Simulation summary

AtIBr₂ (space group Cmc2₁) by SOGGA11-X => computed lowest direct band-gap energy E_dir 2.977 eV
GaAl₄As₂Sb₃ (space group I-4m2), -1.5% biaxial strain in the (001) plane by DFT-HSE06 => computed lowest direct band-gap energy E_dir 1.705 eV, total energy per atom referenced to zero strain 3.966 meV per atom, mean in-plane stress (negative in compression) -1.560 GPa
lanthanum platinum oxide La₂PtO₂ (space group I4/mmm) by DFT-HSE06 => computed lowest direct band-gap energy E_dir 1.511 eV
HgGeS (space group P3m1), -2.4% biaxial strain in the (0001) plane by DFT-HSE06 => computed lowest direct band-gap energy E_dir 1.299 eV
CaO (calcia) (space group P6₃/mmc) by DFT-r2SCAN => computed lowest direct band-gap energy E_dir 3.571 eV; vs expt.: CaO (NaCl type, Fm-3m): smallest direct gap 6.88 eV (single crystal, 2 K, direct gap at X point)
In2Si2S3O3 (space group P1), +2% uniaxial strain along [001], other dimensions held by DFT-HSE06 => computed lowest direct band-gap energy E_dir 2.866 eV, total energy per atom referenced to zero strain 2.549 meV per atom, uniaxial stress σ (positive in tension) 2.354 GPa
cadmium zinc indium oxide CdZn₂In₂O₆ (space group R3m), -1.5% biaxial strain in the (11-20) plane by r2SCAN+D3(BJ)-ATM => computed lowest direct band-gap energy E_dir 0.902 eV
Zn5SeTe4 (space group Cm), +1% uniaxial strain along [001] by GW (G0W0 from r2SCAN) => computed lowest direct band-gap energy E_dir 2.288 eV
Na₂B₂ZrO₆ (space group R-3m) by TASK => computed lowest direct band-gap energy E_dir 5.109 eV
magnesium vanadium sulfide MgV₂S₆ (space group C2/m), -1.5% biaxial strain in the (001) plane by SOGGA11-X => computed lowest direct band-gap energy E_dir 3.315 eV
Sc₂BiSbO₈ (space group Cmmm) by DFT-HSE06 => computed lowest direct band-gap energy E_dir 2.067 eV
MgSiN2 (space group Cm), on the lattice of MgGeN2 by DD-r2SCANH => computed lowest direct band-gap energy E_dir 4.217 eV; vs expt.: MgSiN2 (Pna21): smallest direct gap 6.35 eV (film, optical transmittance)
Cu₂ZnGeS₂Se₂ (space group C2) by DFT (LDA) (remark: doubtful: the gap is so narrow that the bands may be crossed or inverted) => computed lowest direct band-gap energy E_dir 0.066 eV; vs expt.: Cu2ZnGeS2Se2 (alloy, I-4): band gap 1.69 eV (film, external quantum efficiency edge)
strontium magnesium phosphide SrMg₂P₂ (space group P-3m1), +1.6% uniaxial strain along [0001] by DFT-r2SCAN => computed lowest direct band-gap energy E_dir 2.596 eV
KNbO₃ (potassium metaniobate) (space group R-3) by DFT-HSE06 => computed lowest direct band-gap energy E_dir 5.597 eV
La₂H₂ClI₃ (space group P3m1), on the lattice of Y2H2ClI3 by r2SCAN+D3(BJ) => computed lowest direct band-gap energy E_dir 3.184 eV